Compound	Space group	System	Method	Remark	Result	lab value
NiPd₂Pt	No. 99	-	r²SCAN	-	magnetization M 0.51 μ_B/atom	-
Si5O(PO4)6	R-3	O vacancy, site 18f at 0.06 0.21 0.96, in the growth that favours it most	r2SCAN with HSE06 band edges	further charges may be stable	formation energy for EF in the middle of the band gap 1.67 eV	-
ZnHfN₂	No. 156	-	r²SCAN	signs depend on the cell's orientation	piezoelectric strain constant d15 17.6 pC/N; piezoelectric strain constant d22 -8.0 pC/N; piezoelectric strain constant d31 0.3 pC/N; piezoelectric strain constant d33 -1.4 pC/N	-
Rb6ZnCl8	R-3	-	r2SCAN+rVV10	-	hole effective mass mh* in the (001) plane 16 m₀	-
ScZrAu₂	No. 123	-	r²SCAN	-	E_f -0.66 eV per atom	-
Y6Pd5Au	Immm	-	r²SCAN	-	small-sphere absorption in water over the 400–700 nm range 33 μm²/μm³; small-sphere absorption in water over the 700–1350 nm range 8.8 μm²/μm³	-
YPt₂Si	No. 62	(100) facet, film thickness 3.6 Å	DFT-LDA	doubtful	DOS near EF (about ±0.2 eV) 0.600 states/eV per atom	-
Ca₃CuAu	No. 12	-	r²SCAN	-	reflectivity for light of wavelength 450 nm 59 %; reflectivity for light of wavelength 550 nm 69 %; reflectivity for light of wavelength 633 nm 73 %; reflectivity for light of wavelength 650 nm 73 %	-
Pb₅Ir₃O₁₄	No. 166	-	r²SCAN	-	compression modulus 135 GPa	-
2H-GaS	-	-	r2SCAN+D3(BJ)	-	atomic volume 21.4 Å³/atom	volume 21.57 Å³/atom (diffraction)
Sn substituting for Al, Ga or In at the In₀.₅Al₀.₅P/In₀.₅Ga₀.₅P(001) interface	-	1.55×10¹⁴ cm⁻²	r²SCAN	-	ΔE (substituting for Ga in bulk In₀.₅Ga₀.₅P, relative to the main interface site) -0.03 eV; relative energy when substituting for In in the 8th In₀.₅Ga₀.₅P atomic layer (main interface site = 0) 0.04 eV; energy with respect to the main interfacial site when substituting for gallium in the fourth atomic layer of In₀.₅Ga₀.₅P 0.00 eV; relative energy (Ga site in the 2nd atomic layer of In₀.₅Ga₀.₅P vs. main interface site) 0.00 eV; energy of the Al-site substitutional defect in the first atomic layer on the In₀.₅Al₀.₅P side, relative to the primary interface site 0.04 eV; energy of the In-site substitutional defect in the first atomic layer on the In₀.₅Al₀.₅P side, relative to the primary interface site 0.02 eV	-
Co4Ni3	P63/m	-	r²SCAN	-	mean Bader charge on cobalt atoms 0.08 e; mean Bader charge on nickel atoms -0.11 e	-
GeTe(110) [Fm-3m]/SiO₂(100) [P4₁2₁2] heterojunction	-	-	r2SCAN+rVV10 with HSE06 band edges	-	valence band step from SiO₂ to GeTe 4.52 eV; conduction band step from SiO₂ to GeTe -2.75 eV	-
Ca₃BN₃	No. 123	-	r²SCAN	-	minimum optical phonon frequency ω_min at the Γ point (imaginary modes negative) 109.2 1/cm	-
Y₃In₃PaSe₈	No. 166	-	HSE	-	calculated electronic band gap 1.21 eV	-
YCuSnS₃	No. 63	-	r2SCAN shifted to the HSE06 gap	-	refractive index at 589 nm for light polarized along a 3.49; refractive index along the b axis at 589 nm 3.34; refractive index along the c axis at 589 nm 3.22	-
FeF₄	No. 88	-	r2SCAN+U	-	volume magnetization μ0M 0.00 T; energy advantage of parallel spin alignment over the best alternative arrangement -17 meV per magnetic atom	-
CuZnTe₂	No. 160	-	r2SCAN+rVV10	-	distance between the nearest copper and tellurium atoms 2.54 Å; distance between the nearest zinc and tellurium atoms 2.60 Å	-
Ca4CuAgN2	Amm2	-	r²SCAN	-	E_f -0.63 eV per atom	-
full-Heusler LiIrGa₂	-	-	r²SCAN	-	compression modulus 142 GPa	-
Ba3SrMg8	R3m	-	r²SCAN	-	CIE 1976 lightness 84; a* (CIELAB colour) 7; b* value 10; CIELAB chroma 12	-
1T-VSe₂	No. 164	-	PBE+U	in the listed cell's axes, as a mean over any domains of the calculated C2/m structure	elastic modulus C11 72.9 GPa; elastic modulus C12 26.6 GPa; elastic modulus C13 1.55 GPa; elastic modulus C33 2.9 GPa; elastic modulus C44 0.95 GPa; elastic modulus C66 23.2 GPa	-
CaCN₂(01-12) [R-3m]/Rb₂CaH₄(001) [I4/mmm] heterojunction	-	-	r2SCAN+rVV10 with HSE06 band edges	-	valence band step from Rb₂CaH₄ to CaCN₂ -0.171 eV; conduction band step from Rb₂CaH₄ to CaCN₂ 0.256 eV	-
SrSc₂Zn₉	No. 166	-	r²SCAN	-	resistivity × MFP, worst axis 18.6 ×10⁻¹⁶ Ω m²	-